DFT results

With r²SCAN, we obtain for Mg2In2S5 (magnesium indium sulfide) [#164] a high-frequency dielectric constant ε∞ (r2SCAN) of 5.26. Calculations on YCd2SbO6 [#146] with HSE yield a lowest zone-center optical phonon frequency (negative if imaginary) of 88.42 cm-1. With GGA-PBEsol, we obtain for Co2AgCu2In intermetallic [#187] a mean atomic volume of 13.6 Å³/atom. With r2SCAN+rVV10, we obtain for BaSnS3 (barium tin sulfide) [#15] an E(VB) − E(VB−1) of 0.07 eV. Calculations on YNiPt2 intermetallic [#123] with r²SCAN yield a closest Ni–Pt contact distance of 2.84 Å and a closest Y–Pt contact distance of 2.84 Å. With HISS, we obtain for a neutral Sr vacancy (site 1 of 3) in Sr3CaFe4O12 (strontium calcium iron oxide) [#38] (40-atom host supercell) a maximum spin magnetic moment on a single atom of 3.649 μ_B. Calculations on Rb2TeO2F4 [#12] with HSE yield a theoretical energy band gap of 5.14 eV. With HSE, we obtain for ZrAl2N (zirconium aluminum nitride) [#65] a N(E) within ~0.2 eV of EF of 0.324 states/eV per atom. With r²SCAN, we obtain for MgInSi (magnesium indium silicide) [#11] a principal component of the electric field gradient at the magnesium site of 0.66 ×10²¹ V/m², a η of the EFG at Mg of 0.90, an unsigned quadrupole coupling constant (QCC) of Mg of 3.15 MHz, a highest Mg NQR frequency of 0.848 MHz, a principal component of the electric field gradient at the indium site of -15.0 ×10²¹ V/m² and a η of the EFG at In of 0.34. Measurements on BaZnOS (Cmcm) find a volume of 19.47 Å³/atom (240 K, diffraction). Calculations on BaZnOS [P63mc] with GGA-PBEsol yield a mean atomic volume of 20.8 Å³/atom. With r2SCAN+rVV10 with HSE06 band edges, we obtain for MgF2 (100) (P4_2/mnm) on LiBr (110) (Fm-3m), coincidence cell 2 a valence band offset ΔEv (positive if lower in LiBr) of -3.69 eV and a conduction band offset ΔEc (positive if lower in LiBr) of -0.188 eV. Calculations on La3Ga4Cl [I4/mcm] with HSE06 + SOC yield an intrinsic carrier conc. (T = 300 K) of 9.2e+20 per cm³, an intrinsic carrier conc. (T = 600 K) of 9.7e+20 per cm³ and an intrinsic carrier conc. (T = 900 K) of 1e+21 per cm³. Calculations on BaSrZr2As4O16 [C2/m] (+1.2% shear strain between [010] and [001]) with revPBE0 yield a theoretical energy band gap of 6.32 eV. With r2SCAN+rVV10 with HSE06 band edges, we obtain for Pb(001) on BaF2(111) (fluorite structure) an n-type barrier height of 3.53 eV. Calculations on Sr2Pd3As5 (strontium palladium arsenide) [#72] with r²SCAN yield a ρλ product along the least favorable axis of 46.3 ×10⁻¹⁶ Ω m². Calculations on the (10-14) facet of AgCoF3 (silver cobalt fluoride) [#167] (top layer F, then AgCoF) with r2SCAN+U yield a mean tensile surface stress (τ11 + τ22)/2 of 0.7 N/m. With BEEF-vdW, we obtain for CaSnSe2 (calcium tin selenide) [#123] (remark: doubtful: the cell and its end members may not have kept one structure) an E_mix (ref. SnSe and CaSe, both Fm-3m) of 12.95 meV per atom. With r²SCAN, we obtain for AgTi2Se4 (silver titanium selenide) [#10] a G of 24.3 GPa, an E of 63.5 GPa, a Poisson's ratio (μ) of 0.30, a crystal density of 5.62 g/cm^3, an incompressibility K of 52.4 GPa and an AU of 1.2. Calculations on Ag2NiSnF8 (silver nickel tin fluoride) [#10] with r2SCAN+U yield a band gap pressure coefficient of -47.8 meV/GPa, a theoretical volume deformation potential of the band gap aV of 0.88 eV, a theoretical derivative of the smallest direct gap with respect to ln V of 0.50 eV, a relative change in magnetic moment per unit volumetric strain, (dM/M)/(dV/V) of -0.02 and an incompressibility K of 18.4 GPa. With r2SCAN+rVV10, we obtain for Gd2Te5 [Cmcm] an energy of exfoliation of 23.0 meV/Å^2 and an exfoliation energy per unit area without the van der Waals term of 5.09 meV/Å^2. Calculations on HfVAl2 intermetallic [#123] with r²SCAN yield an Im ε_inter at ħω = 0.5 eV of 48, an Im ε_inter at ħω = 0.75 eV of 37, an Im ε_inter at ħω = 1 eV of 41, an Im ε_inter at ħω = 1.25 eV of 37, an Im ε_inter at ħω = 1.5 eV of 27 and an Im ε_inter at ħω = 2 eV of 21. Measurements on NiCl2 (R-3m) find a band gap of 4.7 eV (single crystal, 100 K, photoconductivity). With B3LYP, we obtain for CdCl2-type NiCl2 (remark: it relaxed far from the starting structure) a theoretical energy band gap of 4.14 eV. Calculations on Sr3LaCo2Ta2O12 [#6] with r2SCAN+U yield an average volume of strontium atoms by Bader partitioning of 15.9 Å3, an average volume of lanthanum atoms by Bader partitioning of 17.7 Å3, an average volume of cobalt atoms by Bader partitioning of 8.2 Å3, an average volume of tantalum atoms by Bader partitioning of 8.7 Å3 and an average volume of oxygen atoms by Bader partitioning of 12.8 Å3. Calculations on KHgMnBr5 (potassium mercury manganese bromide) [#15] with r2SCAN+U+rVV10 yield an electron band mass of 0.60 m0. With r²SCAN, we obtain for VCo2Ni8 intermetallic [#12] an elastic stiffness constant C11 of 363 GPa, an elastic stiffness constant C12 of 187 GPa, an elastic stiffness constant C13 of 106 GPa, an elastic stiffness constant C22 of 292 GPa, an elastic stiffness constant C23 of 194 GPa and an elastic stiffness constant C33 of 356 GPa. With r²SCAN, we obtain for Tc8N [P-3m1] a theoretical energy band gap of 0.00 eV. Calculations on Mg substituting for Al in AgCuAl2O4 (silver copper aluminum oxide) [#187] (in the growth limit that most favours this defect) with r2SCAN with HSE06 band edges (remark: further charges may be stable) yield a formation energy at the VBM for charge state -1 of 1.30 eV. Calculations on K7Au5Sb4O16 [#3] with r²SCAN yield a hole effective mass (harmonic mean over directions) of 2.406 m0. With r2SCAN + SOC, we obtain for MgZr2Fe [P4/mmm] a MAE/V of 0.19 MJ/m³. With GGA-PBEsol, we obtain for Sc4P3Se [#139] a bulk modulus of 102 GPa. Calculations on fresnoite-type (NH4)2V3O8 with r2SCAN+U+rVV10 shifted to the HSE06 gap yield a static refractive index n(0) of 1.90, an electronic contribution to the dielectric constant of 3.61, a refractive index at a wavelength of 589 nm of 1.98, an optical birefringence (λ → ∞) of 0.011, a Δn at 589 nm of 0.038 and a νd of 12. With r²SCAN, we obtain for YMg14Zr intermetallic [#187] a ρλ product along the least favorable axis of 22.9 ×10⁻¹⁶ Ω m² and a degree of transport spin polarisation of -9 %.